{"formula": "SnH8C4Br4O2 (Pbcn, Z = 4, 298 K, diffraction)", "source": "lab-measured", "unit cell volume [Å³]": 1110}